Compound & Space group & Case & Theory & Electronic specific heat coefficient [mJ/(mol K²)] & expt. \\
\hline
TiV2Mn & Immm & - & PBEsol+DMFT & 12.884 & - \\
Ir2Ni8Zn & C2/m & - & PBEsol+DMFT & 55.97 & - \\
CaIrFeP2 & I-4m2 & - & PBEsol+DMFT & 5.755 & - \\
Cu2PtNiAl4 & P4/mmm & - & PBEsol+DMFT & 4.352 & - \\
Zr3VTe8 & R-3m & - & PBEsol+DMFT & 49.94 & - \\
Co3Pt2Cu & C2/m & - & PBEsol+DMFT & 131.58 & - \\
Co4PdPt3 & Cm & +0.75% shear strain between [100] and [010] & PBEsol+DMFT & 148.16 & - \\
AuNi & Pm-3m & - & PBEsol+DMFT & 14.604 & - \\
TaNiGa & P-62m & - & PBEsol+DMFT & 3.789 & - \\
WPd & P4/nmm & - & PBEsol+DMFT & 5.602 & - \\
NbCo2Ga & Fm-3m & - & PBEsol+DMFT & 26.556 & - \\
Cu3Au-type Ni3In & - & [001] axis strained uniaxially by +1.2% & PBEsol+DMFT & 26.544 & Ni3In (P63/mmc): Sommerfeld coefficient = 51.6 mJ/(mol K²) (with the phonons' share taken from Ni₃Sn, at a low temperature, from the heat capacity, on a sintered polycrystal) \\
Ba2CuO4 & I4/mmm & - & PBEsol+DMFT & 2.401 & - \\
NiWSe4 & P2/c & [100] axis strained uniaxially by +0.75% & PBEsol+DMFT & 12.222 & - \\
Zr3Ti2Ag & P4/mmm & - & PBEsol+DMFT & 20.070 & - \\
Hf2TiV2Se10 & P-3m1 & - & PBEsol+DMFT & 63.37 & - \\